Calculated properties

With r²SCAN, we obtain for Pd$_3$Bi (Pmma) a volume per atom of 17.3 Å³ per atom.

Calculations on Ra3Lu4O9 (R-3) with r²SCAN+rVV10 yield a volume per atom of 16.4 Å³ per atom.

Calculations on Li$_2$HgSiS$_2$Se$_2$ (Fmm2) with DFT-LDA yield a volume per atom of 21.2 Å³ per atom.

Calculations on Ni$_2$Cu (P2/m) with GGA-PBEsol yield a volume per atom of 10.7 Å³ per atom.

Calculations on LiBiNpS4 (Imma) with r²SCAN+rVV10 yield a volume per atom of 25.6 Å³ per atom.

With r²SCAN, we obtain for ZnPb$_3$Se$_4$ (Pm-3m) a volume per atom of 27.2 Å³ per atom.

Calculations on Pd$_3$Tl$_2$Se$_2$ (R-3m) with r²SCAN yield a volume per atom of 21.3 Å³ per atom.

Experimentally, DyMg (Pm-3m) has a volume of 27.13 Å³/atom (diffraction). With r²SCAN, we obtain for B2 DyMg a volume per atom of 27.2 Å³ per atom.

With r²SCAN, we obtain for ScNiGa$_5$ (P4/mmm) a volume per atom of 15.9 Å³ per atom.

Calculations on CGe$_2$Si$_5$ (P3m1) with HSE yield a volume per atom of 18.4 Å³ per atom.

When unstrained TaSe2 (P63/mmc) is measured, the volume is 21.75 Å³/atom (diffraction). With HSE06+D3(BJ), we obtain for 4H(a)-TaSe$_2$ (under biaxial strain of -2% in the (0001) plane) a volume per atom of 19.7 Å³ per atom.

With r²SCAN, we obtain for Sr$_2$Pd$_3$Zn$_2$ (C2/m) a volume per atom of 21.4 Å³ per atom.

Calculations on Sr$_3$Ni (P6$_3$22) with r²SCAN+rVV10 yield a volume per atom of 40.4 Å³ per atom.

With PET-MAD-S 1.6 (machine-learned potential), we obtain for ZrPtS$_4$ (I4$_1$md) a volume per atom of 20.8 Å³ per atom.

With MACE-MPA-0 (machine-learned potential), we obtain for CrRu6Pd2 (Immm) a volume per atom of 14.1 Å³ per atom.

Calculations on Bi8Te (Pnma) (no spin) with r²SCAN+rVV10 yield a volume per atom of 35.0 Å³ per atom.